Calculations on Na3BN2 (space group P21/c) with DFT (r2SCAN) yield a total (electronic + ionic) dielectric constant of 7.2. Calculations on Nb2V3W2 (space group C2/m) with DFT (r2SCAN) yield an optical dielectric constant (real part, 633 nm) of -3.3 and an ε″(633 nm) of 26. With r2SCAN shifted to the HSE06 gap with spin–orbit coupling, we obtain for trigonal BiSrRbBr6 (space group P-31c, No. 163) a photon energy at which the direct absorption coefficient reaches 1 μm⁻¹ of 3.51 eV, a computed optical absorption onset relative to Eg of 0.01 eV, a photon energy at which the direct absorption coefficient reaches 10 μm⁻¹ of 3.51 eV, an α_direct at λ = 589 nm of 0.00 per μm and an ideal solar cell efficiency for a 0.5 μm thick absorber with direct absorption only of 1.2 %. With r2SCAN+rVV10, we obtain for tetragonal Bi2Y4Sb (space group I-42d, No. 122) a DOS at the Fermi level of 0.42 per eV per atom. Calculations on tetragonal Al15Ga4AuLa5 (space group I4mm, No. 107) with DFT (r2SCAN) yield an elastic constant C11 of 115 GPa, an elastic constant C12 of 52.8 GPa, an elastic constant C13 of 63.6 GPa, an elastic constant C33 of 118 GPa, an elastic constant C44 of 37.0 GPa and an elastic constant C66 of 52.3 GPa. Calculations on monoclinic Cs5H3F2 (space group C2/m, No. 12) ((001) plane strained biaxially by +2.4%) with PET-MAD-S 1.6 (machine-learned potential) yield a strain-induced change in total energy of 2.819 meV per atom and a mean biaxial stress (tension positive) of 0.570 GPa. With r2SCAN+rVV10, we obtain for monoclinic InScMnSe3 (space group P2_1/m, No. 11) an effective mass of electrons of 0.95 m0. With DFT (r2SCAN), we obtain for hexagonal ZnAuSc (space group P-62m, No. 189) a mean Bader effective charge QB of Sc of 1.64 e, a mean Bader effective charge QB of Au of -1.62 e and a mean Bader effective charge QB of Zn of -0.02 e. With rVV10, we obtain for rhombohedral CB4Cl6O (space group R3m, No. 160) a mean atomic volume of 20.8 Å^3/atom. Experiment gives it a volume of 22.69 Å³/atom (292 K, diffraction). Calculations on tetragonal Sn4GaAg3Sr2 (space group P-4m2, No. 115) with DFT (r2SCAN) yield a wavelength at the reflectance minimum of 450 nm and a reflectance at the dip minimum of 51 %. Calculations on tetragonal Tl4PoCl2 (space group I-42d, No. 122) with r2SCAN+rVV10 yield a mean atomic volume of 32.1 Å^3/atom. Calculations on orthorhombic PtNa2Br5 (space group Cmcm, No. 63) with r2SCAN+rVV10 yield a DOS at the Fermi level of 0.062 per eV per atom. Calculations on hexagonal PtMg2Si (space group P6_3/mmc, No. 194) with PBEsol with spin–orbit coupling yield an unscreened plasma frequency of 4.3 eV, an rms Fermi velocity of 0.74 ×10⁶ m/s, a logarithmic average phonon frequency ω_log of 17 meV, a coupling-weighted RMS phonon energy of 23 meV, an Eliashberg function moment 2∫ω α²F(ω) dω of 150 meV² and a median phonon energy weighted by α²F(ω)/ω of 15 meV. With DFT (r2SCAN), we obtain for monoclinic AuNa2F8 (space group C2/m, No. 12) a splitting between the top valence band and the next same-spin band of 0.25 eV and a magnitude of the VBM offset between spin channels of 0.43 eV. With DFT (r2SCAN), we obtain for tetragonal Bi2PdTi4 (space group I4/mcm, No. 140) a ΔHf of -0.32 eV/atom. Calculations on tetragonal PtPdMgSc (space group P4mm, No. 99) with DFT (r2SCAN) yield a mean Bader effective charge QB of Sc of 1.65 e, a mean Bader effective charge QB of Mg of 1.60 e, a mean Bader effective charge QB of Pd of -1.46 e and a mean Bader effective charge QB of Pt of -1.79 e. Calculations on SmEr3S6 (space group P21/m) with DFT (r2SCAN) yield a centroid of the Sm-projected phonon DOS of 106 1/cm, a centroid of the Er-projected phonon DOS of 107 1/cm and a centroid of the S-projected phonon DOS of 239 1/cm. Calculations on a (100) slab of monoclinic Hf3Ba2O8 (space group C2/m, No. 12) (Ba-terminated, with 4 O beneath, from the bulk band edges) with DFT (r2SCAN) yield a surface electron affinity χ of -1.42 eV. Calculations on neutral antisite iron on the magnesium sublattice in orthorhombic AlFeMgO4 (space group Imma, No. 74) (28-atom supercell, referenced to the pure elements) with DFT (PBEsol) (remark: doubtful) yield a formation energy E_f of 3.25 eV. With r2SCANh, we obtain for trigonal SnPd8Ca7Te8O48 (space group P-3, No. 147) a magnetic moment per atom of 0.00 μ_B/atom. Calculations on orthorhombic VO2H (space group Pnma, No. 62) with r2SCAN+U yield an effective density of states at the valence band edge at 300 K of 1.6e+20 cm^-3, a splitting between the top valence band and the next same-spin band of 0.00 eV and a magnitude of the VBM offset between spin channels of 2.63 eV. Calculations on Se on As's site in SbAsSe3 (space group Pnma) (in the growth that favours it most) with r2SCAN+rVV10 with HSE06 band edges (remark: further charges may be stable) yield a defect formation energy with EF halfway between the VBM and CBM of 0.77 eV. With DFT (r2SCAN), we obtain for hexagonal AlGaDy (space group P-6m2, No. 187) an elongation of the Wulff shape of 1, an equilibrium crystal shape (ECS) flatness of 1.076, a Wulff area fraction of the main facet family of 55 %, a weighted surface energy of the Wulff shape of 1.25 J m⁻², an E_form (5 nm NP) of -0.463 eV/atom and a sphericity Ψ of the equilibrium particle shape of 0.96. With DFT (r2SCAN), we obtain for Sc6VO12 (space group R-3) a DOS at the Fermi level of 0.43 per eV per atom.